DFT results

Task: estimate the r2SCAN+rVV10 result for AgSb [Cmcm].
Answer: bulk modulus B 73 GPa

Q: What does r2SCAN give for BiInPt2Zr2 [I-42d, tetragonal]?
A: The bulk modulus B is 133 GPa.

Q: What does r2SCAN+U give for Rh2WO6 [P42/mnm]?
A: The bulk modulus B is 257 GPa.

Task: estimate the r2SCAN result for Ru6Al5As [Immm].
Answer: bulk modulus B 226 GPa

Task: estimate the r2SCAN result for ZrSnO4 [C2/c].
Answer: bulk modulus B 203 GPa

Task: estimate the r2SCAN result for FeMn [Imma, orthorhombic].
Answer: bulk modulus B 115 GPa

Q: What does r2SCAN give for C4Ca3Rh [C2/m, monoclinic]?
A: The bulk modulus B is 73 GPa.

Task: estimate the MACE-MPA-0 (machine-learned potential) result for GeHfO4 [I4_1/amd, tetragonal].
Answer: bulk modulus B 199 GPa
As measured, GeHfO4 (I41/a) has a bulk modulus of 242 GPa (high-pressure angle-dispersive powder X-ray diffraction).

Task: estimate the PET-OMAD-S+D3(BJ) (machine-learned potential) result for Ag2CuPS4 [I-4, tetragonal].
Answer: bulk modulus B 81 GPa

Q: What does r2SCAN give for delta′-NNb [P6_3/mmc, hexagonal]?
A: The bulk modulus B is 334 GPa.
In the lab, NNb (hexagonal epsilon-NNb, P63/mmc) shows a bulk modulus of 373.3 GPa (ceramic, 300 K, ultrasonic interferometry).

Q: What does r2SCAN give for Al2AuCaPt [I4mm, tetragonal]?
A: The bulk modulus B is 96 GPa.

Q: What does r2SCAN give for As2Bi4Se3 [P-3m1, trigonal]?
A: The bulk modulus B is 31 GPa.

Q: What does r2SCAN+rVV10 give for ordered SnTe0.5Se0.375S0.125 [R-3m, rhombohedral]?
A: The bulk modulus B is 52 GPa.

Task: estimate the r2SCAN+U+rVV10 result for Cl9Fe2K3 [P-3m1, trigonal].
Answer: bulk modulus B 26 GPa

Task: estimate the MACE-MPA-0 (machine-learned potential) result for Al2CuYZn [I4mm, tetragonal].
Answer: bulk modulus B 87 GPa

Task: estimate the r2SCAN result for ordered Sc3AsTe1.5Se0.5 [C2/m, monoclinic].
Answer: bulk modulus B 77 GPa

Task: estimate the r2SCAN result for CaIrZn4 [Pmma, orthorhombic].
Answer: bulk modulus B 69 GPa

Task: estimate the r2SCAN+rVV10 result for C6H5CuN4O2S [P2_1/c, monoclinic].
Answer: bulk modulus B 20 GPa

Task: estimate the r2SCAN result for Rh3Te2 [Cmcm, orthorhombic].
Answer: bulk modulus B 162 GPa

Task: estimate the r2SCAN result for Hg3Tb [P6_3/mmc, hexagonal].
Answer: bulk modulus B 71 GPa

Task: estimate the r2SCAN result for BaO6TeZr [P-31c, trigonal].
Answer: bulk modulus B 89 GPa

Q: What does r2SCAN give for Nb3IrB4 [Pmmm]?
A: The bulk modulus B is 290 GPa.

Task: estimate the PET-MAD-S 1.6 (machine-learned potential) result for ordered Hf0.5Zr0.5Ta0.5Nb2.5S6 [P1, triclinic].
Answer: bulk modulus B 66 GPa

Q: What does r2SCAN give for MnPd14Cu [P4/mmm]?
A: The bulk modulus B is 177 GPa.